{"compound": "B5 C1 Mg3", "space_group": "P6̄2m", "method": "r2SCAN with the coupling to phonons", "Sommerfeld coefficient γ (r2SCAN, SOC-corrected where applicable) [mJ/(mol K²)]": 3.70}
{"compound": "Eu4 K2 Na2 O13 Ta2", "space_group": "C2/c", "method": "DFT-r2SCAN", "DOS effective mass md* of the conduction band [mₑ]": 14, "CB effective density of states at room temperature [cm^-3]": 1.3e+21, "separation between the lowest conduction band and the next one of the same spin [eV]": 0.00, "opposite-spin CB edge relative to the overall CB minimum [eV]": 3.49, "mh [mₑ]": 35, "density-of-states mass md* for holes [mₑ]": 10}
{"compound": "Ag2 Cu1 Pd1", "space_group": "P4/mmm", "method": "DFT-r2SCAN", "zz component of the Pd electric-field-gradient tensor in its principal axis system [×10²¹ V/m²]": -1.49, "ηQ(Pd)": 0.00, "magnitude of CQ(Pd) [MHz]": 23.8, "highest NQR transition frequency for Pd [MHz]": 7.14, "zz component of the Cu electric-field-gradient tensor in its principal axis system [×10²¹ V/m²]": 1.81, "ηQ(Cu)": 0.00}
{"compound": "LaAl2Ge2", "space_group": "P-3m1", "system": "(0001) surface, ending in Al over Ge", "method": "DFT-r2SCAN", "surface energy γ [J/m2]": 0.83}
{"compound": "Os", "space_group": "P6₃/mmc", "method": "MS2", "elastic stiffness constant C33 [GPa]": 920, "elastic stiffness constant C44 [GPa]": 285, "elastic stiffness constant C66 [GPa]": 284, "observed": "C33 = 819.9 GPa (single crystal, 300 K), C44 = 270 GPa (single crystal), C66 = 268 GPa (single crystal)"}
{"compound": "Au4 Cu1 Mg2", "space_group": "I4/mmm", "method": "DFT-HSE06", "frequency of the lowest Γ-point optical mode (negative values denote imaginary frequencies) [cm^-1]": 28.37}
{"compound": "Cl1 Er1 H2 O2", "space_group": "P2₁/m", "method": "r2SCAN+rVV10", "rms atomic displacement of erbium per Cartesian direction at 298 K [Å]": 0.078, "rms atomic displacement of oxygen per Cartesian direction at 298 K [Å]": 0.087, "rms atomic displacement of hydrogen per Cartesian direction at 298 K [Å]": 0.159, "rms atomic displacement of chlorine per Cartesian direction at 298 K [Å]": 0.104}
{"compound": "Ga1 Se3 Si1", "space_group": "P3̄1m", "method": "r2SCAN+rVV10 and r2SCAN", "ν of the strongest IR band [cm^-1]": 424, "highest infrared intensity among the vibrational modes [km/mol]": 611, "total integrated IR intensity [km/mol]": 1447, "maximum polar LO phonon wavenumber [cm^-1]": 441}
{"compound": "K3 Np1 S6 Sr2", "space_group": "C2/m", "method": "r2SCAN+rVV10", "zz component of the Sr electric-field-gradient tensor in its principal axis system [×10²¹ V/m²]": 3.08, "ηQ(Sr)": 0.07, "magnitude of CQ(Sr) [MHz]": 22.7, "highest NQR transition frequency for Sr [MHz]": 3.79}
{"compound": "SrCu9Ga4", "space_group": "I4/mcm", "method": "DFT-r2SCAN", "interband ε2 at 3 eV": 9.7, "interband ε2 at 5 eV": 5.6}
{"compound": "Ba2 Cd1 O6 Sb1", "space_group": "Fm3̄m", "method": "vdW-DF2", "bulk modulus B [GPa]": 92}
{"compound": "ordered NbCuGe₀.₅Si₀.₅", "space_group": "P4mm", "method": "DFT-r2SCAN", "volume-specific absorption cross-section σ_abs/V of a small sphere in H₂O (400–700 nm) [μm²/μm³]": 12, "volume-specific absorption cross-section σ_abs/V of a small sphere in H₂O (700–1350 nm) [μm²/μm³]": 4.5}
{"compound": "cubic CuI(110)/spinel MgSc₂S₄(110) interface", "method": "r2SCAN+rVV10 with HSE06 band edges", "valence band discontinuity ΔEv (positive if higher in CuI) [eV]": 1.51, "conduction band discontinuity ΔEc (positive if higher in CuI) [eV]": 1.46}
{"compound": "Ba2 O1 Te1", "space_group": "P4/nmm", "method": "r2SCAN+rVV10", "E_above_hull [meV/atom]": 0.0, "atomization energy per atom [eV per atom]": 4.97, "density ρ [g/cc]": 5.48, "energy of formation including the spin-orbit interaction [eV per atom]": -2.516}
{"compound": "ordered Hg₀.₄Cd₀.₆S₀.₈Te₀.₂", "space_group": "R3m", "method": "DFT (LDA)", "remark": "doubtful: it includes the strain energy of another functional's geometry", "E_form [eV per atom]": -0.47}
{"compound": "Ca1 Ga1 Zn1", "space_group": "P6₃/mmc", "method": "DFT-r2SCAN", "interband ε2 at 0.5 eV": 17, "interband ε2 at 0.75 eV": 19, "interband ε2 at 1 eV": 14, "interband ε2 at 1.25 eV": 14, "interband ε2 at 1.5 eV": 20, "interband ε2 at 2 eV": 19}